CuMgCoF₆ (C2/c) by r²SCAN+U => vibrational entropy (50 K) 10.8 J/(mol K), vibrational entropy (100 K) 45.9 J/(mol K), vibrational entropy (200 K) 129.6 J/(mol K), vibrational entropy (298 K) 198.9 J/(mol K), vibrational entropy (600 K) 342.0 J/(mol K), vibrational entropy (1000 K) 452.7 J/(mol K)
Sr₂Sn (Pnma) by r2SCAN => vibrational entropy (50 K) 27.3 J/(mol K), vibrational entropy (100 K) 65.7 J/(mol K), vibrational entropy (200 K) 113.4 J/(mol K), vibrational entropy (298 K) 142.5 J/(mol K), vibrational entropy (600 K) 194.4 J/(mol K), vibrational entropy (1000 K) 232.5 J/(mol K)
GeSi2As3 (C2/m) by r²SCAN+rVV10 => vibrational entropy (50 K) 18.6 J/(mol K), vibrational entropy (100 K) 55.8 J/(mol K), vibrational entropy (200 K) 123.0 J/(mol K), vibrational entropy (298 K) 172.8 J/(mol K), vibrational entropy (600 K) 270.6 J/(mol K), vibrational entropy (1000 K) 345.0 J/(mol K)
ZnIn2VO6 (P1) by r²SCAN+U => vibrational entropy (50 K) 13 J/(mol K), vibrational entropy (100 K) 49 J/(mol K), vibrational entropy (200 K) 130 J/(mol K), vibrational entropy (298 K) 200 J/(mol K), vibrational entropy (600 K) 351 J/(mol K), vibrational entropy (1000 K) 473 J/(mol K)
ErMoO₄F (P2₁/c) by r2SCAN => vibrational entropy (50 K) 11.9 J/(mol K), vibrational entropy (100 K) 42.0 J/(mol K), vibrational entropy (200 K) 102.9 J/(mol K), vibrational entropy (298 K) 151.2 J/(mol K), vibrational entropy (600 K) 255.5 J/(mol K), vibrational entropy (1000 K) 339.5 J/(mol K)
CaSi₂B₂O₈ (P-1) by r2SCAN => vibrational entropy (50 K) 4 J/(mol K), vibrational entropy (100 K) 21 J/(mol K), vibrational entropy (200 K) 74 J/(mol K), vibrational entropy (298 K) 135 J/(mol K), vibrational entropy (600 K) 296 J/(mol K), vibrational entropy (1000 K) 443 J/(mol K) [measured: CaSi2B2O8 (Pnma): standard entropy = 155.3 J/(mol K) (298.15 K, evaluated compilation)]
lithium hexafluorobismuthate (LiBiF₆) (R-3) by r2SCAN => vibrational entropy (50 K) 22.4 J/(mol K), vibrational entropy (100 K) 65.6 J/(mol K), vibrational entropy (200 K) 145.6 J/(mol K), vibrational entropy (298 K) 208.0 J/(mol K), vibrational entropy (600 K) 334.4 J/(mol K), vibrational entropy (1000 K) 432.8 J/(mol K)
RbNdSe₂ (R-3m) by r²SCAN+rVV10 => vibrational entropy (50 K) 26.8 J/(mol K), vibrational entropy (100 K) 72.4 J/(mol K), vibrational entropy (200 K) 133.6 J/(mol K), vibrational entropy (298 K) 172.0 J/(mol K), vibrational entropy (600 K) 240.8 J/(mol K), vibrational entropy (1000 K) 291.6 J/(mol K)
EuPdP (P6₃/mmc) by r2SCAN => vibrational entropy (50 K) 15.3 J/(mol K), vibrational entropy (100 K) 43.8 J/(mol K), vibrational entropy (200 K) 85.2 J/(mol K), vibrational entropy (298 K) 112.5 J/(mol K), vibrational entropy (600 K) 163.2 J/(mol K), vibrational entropy (1000 K) 201.3 J/(mol K)
Dy₄Rh₇Ge₆ (Im-3m) by r2SCAN => vibrational entropy (50 K) 56 J/(mol K), vibrational entropy (100 K) 199 J/(mol K), vibrational entropy (200 K) 434 J/(mol K), vibrational entropy (298 K) 590 J/(mol K), vibrational entropy (600 K) 877 J/(mol K), vibrational entropy (1000 K) 1093 J/(mol K)
MgIn₂HfO₆ (R3) by r2SCAN => vibrational entropy (50 K) 12 J/(mol K), vibrational entropy (100 K) 46 J/(mol K), vibrational entropy (200 K) 126 J/(mol K), vibrational entropy (298 K) 196 J/(mol K), vibrational entropy (600 K) 348 J/(mol K), vibrational entropy (1000 K) 470 J/(mol K)
Mg₃Ni₃MnO₈ (R-3m) by r²SCAN+U => vibrational entropy (50 K) 4 J/(mol K), vibrational entropy (100 K) 34 J/(mol K), vibrational entropy (200 K) 132 J/(mol K), vibrational entropy (298 K) 231 J/(mol K), vibrational entropy (600 K) 454 J/(mol K), vibrational entropy (1000 K) 636 J/(mol K)
Sr3WO6 (P21/c) by r2SCAN => vibrational entropy (50 K) 23 J/(mol K), vibrational entropy (100 K) 75 J/(mol K), vibrational entropy (200 K) 170 J/(mol K), vibrational entropy (298 K) 245 J/(mol K), vibrational entropy (600 K) 400 J/(mol K), vibrational entropy (1000 K) 523 J/(mol K)
Ba₃SrCa₂W₂O₁₂ (P1) by r2SCAN => vibrational entropy (50 K) 54 J/(mol K), vibrational entropy (100 K) 160 J/(mol K), vibrational entropy (200 K) 354 J/(mol K), vibrational entropy (298 K) 504 J/(mol K), vibrational entropy (600 K) 812 J/(mol K), vibrational entropy (1000 K) 1058 J/(mol K)
dolomite-type CaSn(BO₃)₂ by r2SCAN => vibrational entropy (50 K) 6 J/(mol K), vibrational entropy (100 K) 31 J/(mol K), vibrational entropy (200 K) 92 J/(mol K), vibrational entropy (298 K) 147 J/(mol K), vibrational entropy (600 K) 277 J/(mol K), vibrational entropy (1000 K) 391 J/(mol K)
NdTeCl (P4/nmm) by r²SCAN+rVV10 => vibrational entropy (50 K) 15.0 J/(mol K), vibrational entropy (100 K) 45.0 J/(mol K), vibrational entropy (200 K) 88.8 J/(mol K), vibrational entropy (298 K) 116.7 J/(mol K), vibrational entropy (600 K) 168.0 J/(mol K), vibrational entropy (1000 K) 206.1 J/(mol K)
KFeH₄P₄O₁₄ (P-1) by r²SCAN+U+rVV10 => vibrational entropy (50 K) 29 J/(mol K), vibrational entropy (100 K) 94 J/(mol K), vibrational entropy (200 K) 228 J/(mol K), vibrational entropy (298 K) 346 J/(mol K), vibrational entropy (600 K) 629 J/(mol K), vibrational entropy (1000 K) 888 J/(mol K)
ThCu₂P₂ (P-3m1) by r2SCAN => vibrational entropy (50 K) 17.5 J/(mol K), vibrational entropy (100 K) 55.5 J/(mol K), vibrational entropy (200 K) 119.0 J/(mol K), vibrational entropy (298 K) 163.5 J/(mol K), vibrational entropy (600 K) 247.0 J/(mol K), vibrational entropy (1000 K) 310.0 J/(mol K)
Mg2GaSbN4 (Pmn21) by r2SCAN => vibrational entropy (50 K) 5.6 J/(mol K), vibrational entropy (100 K) 25.6 J/(mol K), vibrational entropy (200 K) 77.6 J/(mol K), vibrational entropy (298 K) 127.2 J/(mol K), vibrational entropy (600 K) 241.6 J/(mol K), vibrational entropy (1000 K) 337.6 J/(mol K)
Ag2MnSb2S6 (C2/m) by r2SCAN => vibrational entropy (50 K) 54 J/(mol K), vibrational entropy (100 K) 152 J/(mol K), vibrational entropy (200 K) 305 J/(mol K), vibrational entropy (298 K) 406 J/(mol K), vibrational entropy (600 K) 592 J/(mol K), vibrational entropy (1000 K) 732 J/(mol K)
monazite-type calcium selenate (CaSeO4) by r2SCAN => vibrational entropy (50 K) 9.6 J/(mol K), vibrational entropy (100 K) 34.8 J/(mol K), vibrational entropy (200 K) 85.2 J/(mol K), vibrational entropy (298 K) 125.4 J/(mol K), vibrational entropy (600 K) 212.4 J/(mol K), vibrational entropy (1000 K) 283.8 J/(mol K)
Tl2Hg3S4 (C2/c) by r²SCAN+rVV10 => vibrational entropy (50 K) 109.8 J/(mol K), vibrational entropy (100 K) 207.9 J/(mol K), vibrational entropy (200 K) 336.6 J/(mol K), vibrational entropy (298 K) 420.3 J/(mol K), vibrational entropy (600 K) 572.4 J/(mol K), vibrational entropy (1000 K) 686.7 J/(mol K)
CaTiTeO6 (P312) by r2SCAN => vibrational entropy (50 K) 9.0 J/(mol K), vibrational entropy (100 K) 36.0 J/(mol K), vibrational entropy (200 K) 99.0 J/(mol K), vibrational entropy (298 K) 157.5 J/(mol K), vibrational entropy (600 K) 288.9 J/(mol K), vibrational entropy (1000 K) 396.9 J/(mol K)
Na₃Cd₂SbO₆ (C2/m) by r2SCAN => vibrational entropy (50 K) 18 J/(mol K), vibrational entropy (100 K) 70 J/(mol K), vibrational entropy (200 K) 180 J/(mol K), vibrational entropy (298 K) 271 J/(mol K), vibrational entropy (600 K) 460 J/(mol K), vibrational entropy (1000 K) 607 J/(mol K)